Computed values

Compound & Space group & Method & Result & measured \\
\hline
AuCu3-type YIn$_{3}$ & Pm$\bar{3}$m & DFT (r2SCAN) & λ$_{e}$-ph 0.51; percentage of the electron-phonon coupling constant λ from the three lowest branches 30 %; critical temperature for superconductivity 0.97 K; T$_{c}$ (anisotropic) 0.97 K; Tc (McMillan) 1.1 K; Allen-Dynes superconducting critical temperature 1.1 K & superconducting temperature 0.78 K (L1_2) \\
lanthanum rhodium phosphide LaRh$_{2}$P$_{2}$ & P4/nmm & DFT (r2SCAN) & λ$_{e}$-ph 0.48; percentage of the electron-phonon coupling constant λ from the three lowest branches 15 %; critical temperature for superconductivity 1.2 K; T$_{c}$ (anisotropic) 1.5 K; Tc (McMillan) 1.4 K; Allen-Dynes superconducting critical temperature 1.4 K & - \\
WMo & Fd-3m & DFT (r2SCAN) & λ$_{e}$-ph 0.31; percentage of the electron-phonon coupling constant λ from the three lowest branches 23 %; critical temperature for superconductivity 0.00 K; T$_{c}$ (anisotropic) 0.00 K; electronic specific heat coefficient γ including electron-phonon enhancement 2.7 mJ/(K² mol of formula units); N(E$_{F}$) for both spins 0.43 per eV per atom & - \\
W$_{2}$N (ditungsten nitride) & P6$_{3}$/mmc & PBEsol+SOC & λ$_{e}$-ph 0.48; percentage of the electron-phonon coupling constant λ from the three lowest branches 27 %; critical temperature for superconductivity 1.3 K; T$_{c}$ (anisotropic) 1.6 K; Tc (McMillan) 1.6 K; Allen-Dynes superconducting critical temperature 1.6 K & - \\
V-W-Mo compound VWMo$_{2}$ & Fm$\bar{3}$m & DFT (r2SCAN) & λ$_{e}$-ph 0.23; percentage of the electron-phonon coupling constant λ from the three lowest branches 26 %; critical temperature for superconductivity 0.00 K; T$_{c}$ (anisotropic) 0.00 K; electronic specific heat coefficient γ including electron-phonon enhancement 5.2 mJ/(K² mol of formula units); N(E$_{F}$) for both spins 0.45 per eV per atom & - \\
lanthanum copper germanide LaCuGe$_{2}$ & Cmcm & DFT (r2SCAN) & λ$_{e}$-ph 0.40; percentage of the electron-phonon coupling constant λ from the three lowest branches 26 %; critical temperature for superconductivity 0.21 K; T$_{c}$ (anisotropic) 0.26 K; Tc (McMillan) 0.25 K; Allen-Dynes superconducting critical temperature 0.25 K & - \\
Zr-Ag-Sn compound ZrAgSn$_{2}$ & P4/nmm & DFT (r2SCAN) & λ$_{e}$-ph 0.44; percentage of the electron-phonon coupling constant λ from the three lowest branches 15 %; critical temperature for superconductivity 0.51 K; T$_{c}$ (anisotropic) 0.62 K; Tc (McMillan) 0.59 K; Allen-Dynes superconducting critical temperature 0.60 K & - \\
Ti5Si3O & P63/mcm & DFT (r2SCAN) & λ$_{e}$-ph 0.28; percentage of the electron-phonon coupling constant λ from the three lowest branches 10 %; critical temperature for superconductivity 0.00 K; T$_{c}$ (anisotropic) 0.00 K; electronic specific heat coefficient γ including electron-phonon enhancement 12 mJ/(K² mol of formula units); N(E$_{F}$) for both spins 0.45 per eV per atom & - \\
ω-hafnium & - & DFT (r2SCAN) & λ$_{e}$-ph 0.37; percentage of the electron-phonon coupling constant λ from the three lowest branches 39 %; critical temperature for superconductivity 0.12 K; T$_{c}$ (anisotropic) 0.14 K; Tc (McMillan) 0.13 K; Allen-Dynes superconducting critical temperature 0.14 K & Hf (P63/mmc): electron–phonon coupling constant 0.34 (by McMillan's formula, from Tc and Debye temperature, mu* = 0.13); Hf (hexagonal, P63/mmc): superconducting temperature 0.13 K \\
cubic perovskite BaNbO$_{3}$ & - & DFT (r2SCAN) & λ$_{e}$-ph 0.20; percentage of the electron-phonon coupling constant λ from the three lowest branches 15 %; critical temperature for superconductivity 0.00 K; T$_{c}$ (anisotropic) 0.00 K; electronic specific heat coefficient γ including electron-phonon enhancement 3.5 mJ/(K² mol of formula units); N(E$_{F}$) for both spins 0.25 per eV per atom & - \\
Zr5Si4 & P41212 & DFT (r2SCAN) & λ$_{e}$-ph 0.36; percentage of the electron-phonon coupling constant λ from the three lowest branches 4 %; critical temperature for superconductivity 0.18 K; T$_{c}$ (anisotropic) 0.20 K; Tc (McMillan) 0.21 K; Allen-Dynes superconducting critical temperature 0.21 K & - \\
ruthenium aluminum boride Ru$_{3}$Al$_{2}$B$_{2}$ & Cmmm & DFT (r2SCAN) & λ$_{e}$-ph 0.98; percentage of the electron-phonon coupling constant λ from the three lowest branches 71 %; critical temperature for superconductivity 9.2 K; T$_{c}$ (anisotropic) 12 K; Tc (McMillan) 9.7 K; Allen-Dynes superconducting critical temperature 10 K & - \\
iridium germanide IrGe & Pnma & PBEsol+SOC & λ$_{e}$-ph 0.80; percentage of the electron-phonon coupling constant λ from the three lowest branches 48 %; critical temperature for superconductivity 3.5 K; T$_{c}$ (anisotropic) 3.9 K; Tc (McMillan) 3.9 K; Allen-Dynes superconducting critical temperature 4.1 K & electron–phonon coupling constant 0.78 (polycrystal, by McMillan's formula, McMillan formula from measured Tc and calorimetric Debye temperature), superconducting temperature 4.7 K \\
Ca-Hg-Sn compound CaHgSn & P6$_{3}$mc & DFT (r2SCAN) & λ$_{e}$-ph 0.18; percentage of the electron-phonon coupling constant λ from the three lowest branches 32 %; critical temperature for superconductivity 0.00 K; T$_{c}$ (anisotropic) 0.00 K; electronic specific heat coefficient γ including electron-phonon enhancement 1.1 mJ/(K² mol of formula units); N(E$_{F}$) for both spins 0.13 per eV per atom & - \\
scandium zinc oxide Sc$_{3}$ZnO & Pm$\bar{3}$m & DFT (r2SCAN) & λ$_{e}$-ph 0.20; percentage of the electron-phonon coupling constant λ from the three lowest branches 12 %; critical temperature for superconductivity 0.00 K; T$_{c}$ (anisotropic) 0.00 K; electronic specific heat coefficient γ including electron-phonon enhancement 6.0 mJ/(K² mol of formula units); N(E$_{F}$) for both spins 0.42 per eV per atom & - \\
LaRhIr & Imma & PBEsol+SOC & λ$_{e}$-ph 0.35; percentage of the electron-phonon coupling constant λ from the three lowest branches 21 %; critical temperature for superconductivity 0.00 K; T$_{c}$ (anisotropic) 0.00 K; electronic specific heat coefficient γ including electron-phonon enhancement 5.0 mJ/(K² mol of formula units); N(E$_{F}$) for both spins 0.52 per eV per atom & - \\
Y-Pt-Sn compound YPt$_{2}$Sn & P6$_{3}$/mmc & DFT (r2SCAN) & λ$_{e}$-ph 0.32; percentage of the electron-phonon coupling constant λ from the three lowest branches 14 %; critical temperature for superconductivity 0.00 K; T$_{c}$ (anisotropic) 0.00 K; electronic specific heat coefficient γ including electron-phonon enhancement 5.3 mJ/(K² mol of formula units); N(E$_{F}$) for both spins 0.43 per eV per atom & - \\
Zr-Pd-Cu compound Zr$_{2}$Pd$_{3}$Cu & P4mm & DFT (r2SCAN) & λ$_{e}$-ph 0.17; percentage of the electron-phonon coupling constant λ from the three lowest branches 36 %; critical temperature for superconductivity 0.00 K; T$_{c}$ (anisotropic) 0.00 K; electronic specific heat coefficient γ including electron-phonon enhancement 5.0 mJ/(K² mol of formula units); N(E$_{F}$) for both spins 0.30 per eV per atom & - \\
Ca-Cu-Ga compound Ca$_{5}$Cu$_{2}$Ga & I4/mcm & DFT (r2SCAN) & λ$_{e}$-ph 0.31; percentage of the electron-phonon coupling constant λ from the three lowest branches 24 %; critical temperature for superconductivity 0.00 K; T$_{c}$ (anisotropic) 0.00 K; electronic specific heat coefficient γ including electron-phonon enhancement 15 mJ/(K² mol of formula units); N(E$_{F}$) for both spins 0.60 per eV per atom & - \\
TiNiIr & P63/mmc & DFT (r2SCAN) & λ$_{e}$-ph 0.40; percentage of the electron-phonon coupling constant λ from the three lowest branches 20 %; critical temperature for superconductivity 0.34 K; T$_{c}$ (anisotropic) 0.38 K; Tc (McMillan) 0.39 K; Allen-Dynes superconducting critical temperature 0.40 K & - \\